| Element | Ionization energy (eV) |
|---|---|
| plutonium | 6.03 |
| americium | 5.97 |
| Cm | 5.99 |
| Bk | 6.20 |
| Cf | 6.28 |
| Es | 6.37 |
| No | 6.63 |
| Lr | 4.96 |